Compound, Functional, Remark, Local spin moment on Fe [μ_B], measured
DyFeO3 orthoferrite, r2SCAN+U, 4f moments left out, 3.93, -
B20 FeGe, PBE0, -, 2.87, "ordered moment 1 μB (cubic B20, for Fe, quoted from earlier work)"